r2SCAN+rVV10 gives RhSF (P3m1) an electron effective mass for density of states calculations of 2.6 m_e, an effective density of states in the conduction band at 300 K of 1e+20 cm⁻³, an energy offset of the second conduction band from the first of 1.04 eV, a mh* of 1.2 m_e, a valence band DOS mass of 1.3 m_e and a NV (300 K) of 3.6e+19 cm⁻³.
r2SCAN+rVV10 predicts that the Co₂Si(001)/AlN(11-20) interface (remark: this method failed a lab check: work of separation) has a work of interfacial separation of 2.18 J/m2.
r2SCAN meta-GGA gives Ti₁₂Zn₃Sb (Pmmm) an average QTAIM charge of Ti of 0.57 e, an average QTAIM charge of Zn of -1.66 e and an average QTAIM charge of Sb of -1.82 e.
HSE06 hybrid DFT predicts that the (001) surface of AgMoO₂(PO₄) (P2₁/c) (Ag (out of AgO₂) termination above a half layer of O, O, 2 O (out of AgO₂) and AgMo₂OP, from the bulk band edges) has a valence band maximum below the vacuum level of 7.51 eV.
r2SCAN meta-GGA gives double perovskite Sr₂HoRuO₆ an elastic stiffness constant C11 of 239 GPa, an elastic stiffness constant C12 of 132 GPa, an elastic stiffness constant C13 of 95.7 GPa, an elastic stiffness constant C22 of 241 GPa, an elastic stiffness constant C23 of 80.7 GPa and an elastic stiffness constant C33 of 288 GPa.
r2SCAN+rVV10 gives SrMg₃Br₈ (R-3m) a cell volume per atom of 29.2 A^3/atom.
r2SCAN meta-GGA gives FrHgF3 (Pm-3m) an average QTAIM charge of Fr of 0.94 e, an average QTAIM charge of Hg of 1.31 e and an average QTAIM charge of F of -0.75 e.
HSE06 hybrid DFT gives TlBa₂ReN₄ (P2₁/m) a calculated bandgap energy of 2.74 eV.
PBEsol+DMFT at 600 K with a fixed double counting, paramagnetic gives YNi2P2 (I4/mmm) a band gap of the paramagnetic state from DMFT of 0.0 eV, a DMFT mass enhancement of 1.17, a DMFT electronic specific heat coefficient per formula unit of 4.5 mJ/(mol K²), a maximum DMFT instantaneous local moment √⟨m_z²⟩ of 0.97 μB and a largest dynamically screened local magnetic moment along a single axis in the paramagnetic phase (DMFT) of 0.00 μB.
DFT (PBEsol) gives HfZr₂NbO₈ (I4/mmm) a cell volume per atom of 10.6 A^3/atom.
r2SCAN+rVV10 gives C₁₄H₁₈Cl₂N₂O₂ (P-1) a ⟨V_Bader⟩(C) of 10.1 Å^3, a ⟨V_Bader⟩(H) of 4.8 Å^3, a ⟨V_Bader⟩(O) of 14.1 Å^3, a ⟨V_Bader⟩(N) of 13.5 Å^3 and a ⟨V_Bader⟩(Cl) of 34.6 Å^3.
HSE06 hybrid DFT gives C₁₆H₃₆N₄NiO₄P₂S₄ (P-1) a calculated bandgap energy of 3.39 eV.
HSE06 hybrid DFT gives In₆P₅Sb (P3m1) a calculated bandgap energy of 0.00 eV. Experimentally, In6P5Sb (alloy, F-43m) has a band gap of 1.03 eV (film, 10 K, fit to optical absorption spectrum).
r2SCAN+rVV10 gives Bi2Nb3Te5 (I-43m) a K0 of 97 GPa.
r2SCAN with HSE06 band edges gives a sulfur vacancy defect in Cu₂CdSiS₄ (Pmn2₁) (site 4b at 0.22 0.84 0.87, in the growth that favours it most) a formation energy for EF in the middle of the band gap of 1.79 eV.
HSE06 hybrid DFT predicts that Ba₂GdNbO₆ (I4/m) has a calculated bandgap energy of 4.55 eV.
r2SCAN meta-GGA predicts that SrGa₂O₄ (P2₁/c) has a position of the strongest infrared absorption band of 618 1/cm, an absolute infrared intensity of the most intense band of 281 km/mol, a summed IR intensity ΣI_IR of 3729 km/mol and a highest LO frequency of the IR-active modes of 804 1/cm.
DFT (PBEsol) predicts that KB₂NbO₆ (R-3) has a frequency of the lowest Γ-point optical mode (negative values denote imaginary frequencies) of 109.6 1/cm, a direction-averaged optical dielectric constant of 3.671, a polarization-averaged long-wavelength refractive index of 1.916 and an optical anisotropy Δn (ne − no) of -0.373.
r2SCAN+rVV10 predicts that Sn₃S₅Te (P31m) (remark: without LO-TO splitting) has a highest phonon wavenumber at q = 0 (without LO–TO splitting) of 325 1/cm.
r2SCAN with HSE06 band edges predicts that Zn on Cu's site in CuMgVO4 (Cmcm) (remark: further charges may be stable) has a number of unpaired spins in charge state +1 of 0.00 and a number of unpaired spins in charge state 0 of 1.
HSE06 hybrid DFT gives Zr₂Si₃C₄Ge (I-4m2) a calculated bandgap energy of 0.00 eV.
r2SCAN meta-GGA predicts that Mg₅Pt₃ (I4/mcm) has a per-atom electron population of the occupied Pt(5d) states of 9.5 and a band center ε_5d − EF of occupied Pt states of -3.14 eV.
HSE06 hybrid DFT gives the (10-1) surface of BaGeS3 (P21/c) (ending in BaS over S, from the bulk band edges) a valence band maximum below the vacuum level of 5.58 eV.
N12-SX gives MnFeO₂ (P4/mmm) a net magnetic moment μ of 1.75 Bohr magnetons per atom.